{"formula": "silver radium oxide (AgRa2O3)", "sg": "C2/m", "xc": "r²SCAN", "heat of formation [eV per atom]": -1.9}
{"formula": "sodium hafnium phosphide (NaHf4P5)", "sg": "C2/m", "xc": "r²SCAN", "heat of formation [eV per atom]": -1.2}
{"formula": "RbFe2F6", "sg": "Imma", "xc": "r2SCAN+U", "heat of formation [eV per atom]": -2.7}
{"formula": "Nb3PdH3", "sg": "P4/mmm", "xc": "PBE", "heat of formation [eV per atom]": -0.2}
{"formula": "Ti-Ta-W compound TiTaW2", "sg": "P4mm", "xc": "r²SCAN", "heat of formation [eV per atom]": 0.0}
{"formula": "sodium iron oxide (NaFe11O16)", "sg": "P2/m", "xc": "r2SCAN+U", "heat of formation [eV per atom]": -1.7}
{"formula": "NaCaBi", "sg": "P4/nmm", "xc": "PBE", "heat of formation [eV per atom]": -0.6}
{"formula": "magnesium iron fluoride (MgFeF6)", "sg": "Cmmm", "xc": "r2SCAN+U", "heat of formation [eV per atom]": -2.7}
{"formula": "GaSbO4", "sg": "I41md", "xc": "r2SCAN+rVV10", "heat of formation [eV per atom]": -1.9}
{"formula": "potassium silver antimonide (K3Ag3Sb2)", "sg": "I-43m", "xc": "r²SCAN", "heat of formation [eV per atom]": -0.3}
{"formula": "ordered PdSe0.5S1.5", "sg": "Cc", "xc": "r2SCAN+rVV10", "heat of formation [eV per atom]": -0.3}
{"formula": "bismuth copper sulfide (BiCuS2)", "sg": "R-3m", "xc": "HSE06", "heat of formation [eV per atom]": -0.2, "observed": "BiCuS2 (Pnma): formation enthalpy = -138.2 kJ/mol (298 K, EMF)"}
{"formula": "bismuth iodide (BiI3)", "sg": "Cmcm", "xc": "r2SCAN+rVV10", "heat of formation [eV per atom]": -0.4, "observed": "BiI3 (R-3): formation enthalpy = -151 kJ/mol (298 K)"}
{"formula": "wolframite InTaO4", "xc": "r2SCAN+rVV10", "heat of formation [eV per atom]": -2.7}
{"formula": "Ni7Pt2Al7", "sg": "R-3m", "xc": "PBE", "heat of formation [eV per atom]": -0.6}
{"formula": "TlPb2SbS4", "sg": "Cm", "xc": "r²SCAN", "heat of formation [eV per atom]": -0.5}
{"formula": "Ti-Mo compound TiMo2", "sg": "P-3m1", "xc": "MACE-MPA-0 (machine-learned potential)", "heat of formation [eV per atom]": -0.1}
{"formula": "H3Br4O2Cl", "sg": "P1", "xc": "optB86b-vdW", "heat of formation [eV per atom]": -0.4}
{"formula": "Sr3Sn2GeTe6", "sg": "Pm", "xc": "rev-vdW-DF2", "heat of formation [eV per atom]": -1.0}
{"formula": "calcium magnesium phosphide (CaMg2P2)", "sg": "P-3m1", "xc": "r2SCAN+rVV10", "heat of formation [eV per atom]": -1.1}
{"formula": "Tl2TeO4", "sg": "C2/c", "xc": "r²SCAN", "heat of formation [eV per atom]": -1.0}
{"formula": "praseodymium aluminum silicide (Pr4Al3Si5)", "sg": "Pmm2", "xc": "r²SCAN", "heat of formation [eV per atom]": -0.7}
{"formula": "thallium neodymium telluride (TlNdTe2)", "sg": "R-3m", "xc": "r2SCAN+rVV10", "heat of formation [eV per atom]": -1.3}
{"formula": "rhodium platinum bismuth telluride (RhPt2Bi2Te2)", "sg": "R3m", "xc": "r2SCAN+rVV10", "heat of formation [eV per atom]": -0.2}
{"formula": "Dy2SeS2", "sg": "Pnma", "xc": "PBE", "heat of formation [eV per atom]": -2.0}
{"formula": "cobalt palladium oxide (CoPdO2)", "sg": "P63/mmc", "xc": "r²SCAN", "heat of formation [eV per atom]": -1.1}
{"formula": "lanthanum mercury germanide (La3Hg4Ge)", "sg": "I4/mcm", "xc": "r²SCAN", "heat of formation [eV per atom]": -0.6}
{"formula": "GaB3P4", "sg": "P-43m", "xc": "PBE", "heat of formation [eV per atom]": -0.2}
{"formula": "Hf-Mo compound HfMo2", "sg": "Fd-3m", "xc": "r²SCAN", "heat of formation [eV per atom]": -0.2, "observed": "formation enthalpy = -19.2 kJ/mol (powder, high-temperature direct synthesis calorimetry)"}
{"formula": "Bi2Si2O7", "sg": "P-3", "xc": "PBE", "heat of formation [eV per atom]": -1.9}
{"formula": "Ti-Rh-Al compound TiRhAl2", "sg": "P-6m2", "xc": "PBEsol", "heat of formation [eV per atom]": -0.5}
{"formula": "molybdenum nickel phosphide (MoNiP2)", "sg": "P63/mmc", "xc": "PBE", "heat of formation [eV per atom]": -0.6}